Simulation summary

With r2SCAN+U, we obtain for Sr$_{2}$CoO$_{2}$Cl$_{2}$ (No. 139) (at T = 300 K) a median free path (heat carriers) of 18 nm, a median speed (heat carriers) of 2.9 km/s and a median lifetime (heat carriers) of 6.0 ps.
Calculations on C$_{18}$H$_{16}$N$_{6}$ (No. 14) with r2SCAN+rVV10 yield an electron mass (at 18° from the normal to the bc plane) of 5.0 m_e, an electron mass (at 18° from c) of 8.2 m_e and an electron mass (along b) of 45 m_e.
Calculations on La$_{2}$CoPtO$_{6}$ (No. 14) with N12 yield a magnetic moment of 0.30 μB per atom.
With r2SCAN, we obtain for Np$_{2}$NiIr$_{3}$ (No. 166) a density of 17.76 g/cm³, an energy above competing phases of -36 meV/atom, a cohesive energy of 6.48 eV/atom and a states at Fermi level of 1.04 per eV per atom.
Calculations on ZrSn$_{7}$O$_{16}$ (No. 10) (temperature: 300) with r2SCAN yield a lattice thermal conductivity in its best direction at 300 K by the Boltzmann equation in r2SCAN of 40.81 W/(m K), a mean lattice thermal conductivity with one isotope of each element at 300 K by the Boltzmann equation in r2SCAN of 32.66 W/(m K), a share of the heat-carrying phonons' scattering that is by four-phonon collisions at 300 K by the Boltzmann equation in r2SCAN of 3.5 %, a free path beyond which half of the heat is carried at 300 K by the Boltzmann equation in r2SCAN of 64.1 nm, a lattice thermal conductivity along a at 300 K by the Boltzmann equation in r2SCAN of 26.23 W/(m K) and a lattice thermal conductivity along b at 300 K by the Boltzmann equation in r2SCAN of 40.81 W/(m K).
With r2SCAN+rVV10, we obtain for C$_{14}$H$_{20}$N$_{2}$NiO$_{8}$S$_{2}$ (No. 2) an electron density of states mass of 3.2 m_e, an effective density of conduction states at 300 K of 1.4e+20 per cm³, a distance to the next conduction band of its spin of 0.20 eV, a distance to the conduction bottom of the other spin of 0.01 eV, a hole mass of 13 m_e and a hole density of states mass of 7.7 m_e.
With HSE06 + SOC, we obtain for electron transport in AuInSe$_{2}$ (No. 121) a Seebeck coefficient at 300 K (doping 1e+18 per cm³) of -371 μV/K, a Seebeck coefficient at 300 K (doping 1e+19 per cm³) of -185 μV/K, a Seebeck coefficient at 300 K (doping 1e+20 per cm³) of -68 μV/K and a Seebeck coefficient at 300 K (doping 1e+21 per cm³) of -32 μV/K.
With r2SCAN + SOC, we obtain for Sr3MgPtO6 (R-3c) a valence spin splitting of 0.00 meV, a valence spin splitting coefficient α of 0.00 eV Å, a conduction spin splitting of 0.00 meV and a conduction spin splitting coefficient α of 0.00 eV Å.
Calculations on O on N's site in Sm2O2(CN2) (P-3m1) (in the growth that favours it most) with r2SCAN with HSE06 band edges yield a formation energy with Fermi level at valence band top (charge 0) of 3.08 eV, a formation energy with Fermi level at valence band top (charge -1) of 5.83 eV, a formation energy with Fermi level at valence band top (charge -2) of 10.94 eV and a formation energy with Fermi level at valence band top (charge -3) of 16.22 eV.
Calculations on Na$_{2}$CrPN$_{4}$ (No. 82) with HSE06 yield a calculated least direct gap of 1.67 eV.
With PBEsol, we obtain for BaZrWO$_{6}$ (No. 149) a calculated smallest direct gap of 3.416 eV.
With r2SCAN, we obtain for Y$_{4}$As$_{3}$Sb (No. 65) a volume of 26.0 Å³ per atom.
With rev-vdW-DF2, we obtain for 1T-TaS$_{2}$ (No. 164) (remark: without LO-TO splitting) a highest zone-center phonon of 371 cm⁻¹. Experiment gives TaS2 (2H, P63/mmc) a highest zone-centre phonon of 400 cm⁻¹ (Raman spectroscopy).
Calculations on Ti3NiRu2 (P4/mmm) with r2SCAN yield a resistivity times mean free path along worst axis of 25.3 ×10⁻¹⁶ Ω m².
With r2SCAN+rVV10 with HSE06 band edges, we obtain for a Be vacancy defect (v_Be) in mercury beryllium telluride (HgBeTe2) (I-42d, #122) (remark: further charges may be stable) a unpaired electrons (charge +2) of 0.00, a unpaired electrons (charge 0) of 0.00, a unpaired electrons (charge -1) of 1 and a unpaired electrons (charge -2) of 0.00.
Calculations on Sc$_{6}$Sb$_{2}$TeI$_{6}$ (No. 164) with r2SCAN, from the optical spectrum yield a plasma energy of the free electrons of 2.77 eV.
With r2SCAN+rVV10, we obtain for Ra$_{5}$Nb$_{4}$O$_{15}$ (No. 164) a magnetic moment of 0.00 μB per atom.
Calculations on Ir(111) on TaN-ended Ta2N(−12−11) (ε-Fe2N structure) with r2SCAN+rVV10 (remark: this method failed its lab check) yield a work of separation of 5.22 J/m², a work of adhesion (at most twice the metal's surface energy) of 5.22 J/m² and a contact angle of 37 degrees.
Calculations on SrPd$_{3}$Al$_{2}$ (No. 191) with r2SCAN yield an interband ε2 (3 eV) of 4.3 and an interband ε2 (5 eV) of 5.3.
Calculations on Ca$_{2}$Cd$_{3}$Se$_{5}$ (No. 119) with HSE06 yield a calculated band gap of 2.31 eV.
With r2SCAN, we obtain for Ni5GaB (P4/mmm) a bulk modulus of 218 GPa.
Calculations on Ba$_{4}$Bi$_{2}$O (No. 107) with r2SCAN+rVV10 yield a shear modulus of 20.1 GPa, a Young's modulus of 50.4 GPa, a Poisson ratio of 0.25, a density of 6.29 g/cm³, a hydrostatic bulk modulus of 33.9 GPa and a universal anisotropy index of 0.18.
With r2SCAN, we obtain for KScH$_{2}$As$_{2}$O$_{8}$ (No. 15) a gap slope with pressure of -12.0 meV/GPa, a calculated gap slope with log volume of 0.49 eV, a calculated least direct gap slope with log volume of -2.46 eV and a hydrostatic bulk modulus of 40.8 GPa.
Calculations on Li2BeCl4 (Pnma) with r2SCAN yield a bulk modulus of 26 GPa.
Calculations on SrTa$_{4}$O$_{11}$ (No. 182) with r2SCAN yield a mean Bader basin volume (Sr) of 16.5 Å³, a mean Bader basin volume (Ta) of 9.0 Å³ and a mean Bader basin volume (O) of 13.7 Å³.
With r2SCAN, we obtain for Ca$_{3}$Al$_{2}$P$_{4}$ (No. 15) (at T = 300 K) a lattice thermal conductivity of 2.6 W/(m K), an isotopically pure lattice thermal conductivity of 2.6 W/(m K), a lattice thermal conductivity in 100 nm grains of 1.9 W/(m K), a lattice thermal diffusivity of 1.6 mm²/s, an isochoric heat capacity of 1.65 MJ/(m³ K) and a heat capacity weighted anharmonic linewidth percent of frequency of 1.9.
Calculations on the (111) surface of SnGe7 (P-43m) (ending in 3 Ge over Ge) with r2SCAN yield a work function of 4.98 eV.
With r2SCAN, we obtain for Na4LiNp3N8 (R-3m) a cohesive energy of 4.45 eV/atom, a density of 6.91 g/cm³ and a formation energy with spin-orbit coupling of -0.920 eV/atom.
With r2SCAN, we obtain for Zr$_{5}$C$_{4}$O (No. 71) a formation energy of -1.48 eV per atom.
Calculations on the point defect Al$_{In}$ in InF$_{3}$ (No. 167) with r2SCAN with HSE06 band edges yield a zero phonon line (electron capture at charge +1) of 4.46 eV, a relaxation energy (electron capture at charge +1) of 2.27 eV, a mean phonon energy (electron capture at charge +1) of 40 meV, a lower bound on the Huang Rhys factor (electron capture at charge +1) of 56.7, a classical barrier to nonradiative capture (electron capture at charge +1) of 0.52 eV and an emission peak if radiative (electron capture at charge +1) of 2.18 eV.
Calculations on calcium uranium fluoride (Ca2UF8) (I4/mmm, #139) with r2SCAN+U (remark: the magnetic order is undecided) yield a largest atomic moment of 1.71 μB, a magnetisation of 0.14 T and a lead of parallel spins over the best other order of 0.0 meV per magnetic atom.
Calculations on Cs$_{2}$CeHo$_{2}$S$_{6}$ (No. 12) with r2SCAN+rVV10 yield a formation energy of -2.14 eV per atom.